Simulation summary

## 1T-VSe2 (P-3m1), +2% uniaxial strain along [0001], other dimensions held
rVV10 results
density of states within about 0.2 eV of the Fermi energy: 0.528 states/eV per atom
mean carrier speed at the Fermi energy: 2.819 10⁵ m/s
spin polarization ratio near the Fermi energy: 6.01 %
max. atomic spin moment ms: 0.838 μ_B
elastic strain energy: 1.071 meV atom⁻¹
uniaxial tensile stress (negative in compression): 0.787 GPa

## delafossite copper gallium oxide (R-3m), +1% biaxial strain in the (10-10) plane
r2SCAN meta-GGA results
frequency of the lowest Γ-point optical mode (negative values denote imaginary frequencies): 132.3 1/cm

## rhombohedral LaTaN2 (R-3m)
r2SCAN meta-GGA results
400–700 nm absorption cross section per volume of a sphere in water in the small-particle limit: 38 μm²/μm³
700–1350 nm absorption cross section per volume of a sphere in water in the small-particle limit: 3.7 μm²/μm³

## tetragonal CaHfCu2 (P4/mmm)
r2SCAN meta-GGA results
hafnium 5d occupation number per atom: 3.4
mean energy of the filled hafnium 5d states measured from the Fermi level: -2.40 eV
copper 3d occupation number per atom: 9.7
mean energy of the filled copper 3d states measured from the Fermi level: -3.45 eV

## 2H-tin disulfide(0001) surface, terminated by S over Sn, from the bulk band edges
HSE06 hybrid DFT results
surface EA: 5.00 eV
measured: SnS2 (P-3m1): surface electron affinity = 4.24 eV

## cubic Laves phase LaPt2
r2SCAN meta-GGA results
theoretical Eg^SOC: 0.00 eV
measured: band gap = 0 eV (a metal, no gap)

## Rb2SrThS4 (P2/m), Rb vacancy, site 1a at 0 0 0, in the growth that favours it most
r²SCAN+rVV10 with HSE06 band edges results
remark: further charges may be stable
formation energy at the VBM for charge state +1: 1.86 eV
formation energy at the VBM for charge state 0: 1.46 eV
formation energy at the VBM for charge state -1: 1.94 eV

## monoclinic CuMg(SeO4)2 (P21/c), at 300 K
r2SCAN meta-GGA results
lattice thermal conductivity along the a axis: 4.2 W/mK
lattice thermal conductivity κl in the b direction: 4.4 W/mK
phonon thermal conductivity parallel to c: 4.9 W/mK

## tetragonal Sc2PS (P4/mmm)
r2SCAN meta-GGA results
net magnetic moment μ: 0.00 Bohr magnetons per atom

## trigonal Li7Ni2 (P-31m)
DFT-LDA results
density of states within about 0.2 eV of the Fermi energy: 0.614 states/eV per atom
GH: 10.00 GPa
Young's modulus E in the Hill approximation: 27.67 GPa
elastic stiffness c11: 60.23 GPa
elastic stiffness c12: 38.53 GPa
elastic stiffness c13: 19.47 GPa

## TlInS2-III (P63/mmc)
r2SCAN meta-GGA results
vibrational contribution to the free energy at 50 K: 25 meV atom⁻¹
vibrational contribution to the free energy at 100 K: 17 meV atom⁻¹
vibrational contribution to the free energy at 200 K: -9 meV atom⁻¹
vibrational contribution to the free energy at 298 K: -47 meV atom⁻¹
vibrational contribution to the free energy at 600 K: -206 meV atom⁻¹
vibrational contribution to the free energy at 1000 K: -476 meV atom⁻¹

## orthorhombic SrNiS2O (Cmcm)
r²SCAN+rVV10 results
volume per atom: 16.8 Å3/atom

## δ-rubidium lead iodide
r²SCAN+rVV10 results
√⟨u_a²⟩ of Rb at 298 K: 0.218 angstrom
rms vibrational amplitude of Rb in the b direction at 298 K: 0.176 angstrom
rms displacement of Rb along c at 298 K: 0.188 angstrom
√⟨u_a²⟩ of Pb at 298 K: 0.162 angstrom
rms vibrational amplitude of Pb in the b direction at 298 K: 0.139 angstrom
rms displacement of Pb along c at 298 K: 0.155 angstrom

## LaZnSn (P-6m2)
r2SCAN meta-GGA results
unscreened Drude ħω_p: 3.39 eV
lowest of the three principal unscreened plasma energies: 2.92 eV
ħω of the lowest plasmon: 0.70 eV
onset of interband transitions: 0.85 eV
photon-energy span of the clear window above the plasmon: 0.16 eV
solar-weighted absorptance of an optically thick sample: 53 %

## δ-Ni3Sb
GGA-PBEsol results
compression modulus: 195 GPa

## triclinic C18H12Cl3OP (P-1)
r²SCAN+rVV10 results
carbon 2p occupation number per atom: 2.8
band center ε_2p − E_VBM of occupied C states: -4.44 eV
hydrogen 1s occupation number per atom: 0.7
band center ε_1s − E_VBM of occupied H states: -5.50 eV
phosphorus 3p occupation number per atom: 1.9
band center ε_3p − E_VBM of occupied P states: -5.24 eV

## monoclinic Ca2ZnMoO6 (P21/c)
r2SCAN meta-GGA results
avg. Bader vol. (Ca): 11.3 Å³
avg. Bader vol. (Zn): 8.5 Å³
avg. Bader vol. (Mo): 8.3 Å³
avg. Bader vol. (O): 12.7 Å³

## ZB gallium arsenide, Ga_As-Sn_Ga pair
HSE06 hybrid DFT results
remark: Ga_As–Sn_Ga(+1) can rearrange into a lower defect; shallow levels aren't counted
highest thermodynamically stable charge state: 1 e

## hexagonal Sc6CuTeSe (P-6)
r2SCAN meta-GGA results
density of states within about 0.4 eV of the Fermi energy: 1.004 states/eV per atom

## CrCo2Pt3 (Cmmm)
r²SCAN+SOC results
magnetic anisotropy constant K: 1.92 MJ/m³
magnetic anisotropy energy (MAE): 0.33 meV per magnetic atom
μ₀H_K: 7.3 T
magnetic hardness parameter: 2.36
theoretical limit of the magnetic energy product (BH)_max: 86 kJ/m³
spin magnetisation: 0.66 T

## rhombohedral Y8Ge3Se4S (R-3m)
r2SCAN meta-GGA results
Ge-site Vzz: -0.75 ×10²¹ V/m²
EFG asymmetry parameter η at the Ge site: 0.57
Ge quadrupolar coupling constant CQ (absolute value): 3.54 MHz
highest zero-field quadrupole resonance frequency of the Ge nuclei: 0.574 MHz
S-site Vzz: 1.07 ×10²¹ V/m²
EFG asymmetry parameter η at the S site: 0.00

## Ba2In2Ga (C2/m)
r2SCAN meta-GGA results
compression modulus: 30 GPa

## tetragonal Sr2CoN2 (I4/mmm), at 600 K
r2SCAN meta-GGA results
third- to second-order force ratio F3/F2 in percent at classical thermal displacements: 27
percentage of the inverse lifetime of heat-carrying phonons due to four-phonon collisions: 17
wave-like tunneling share of κL in percent: 7

## CaCuP2O7 (P21/c), (001) surface, ending in half a plane of O over P, O, O, half a plane of O and Cu, from the bulk band edges
HSE06 hybrid DFT results
surface EA: 7.05 eV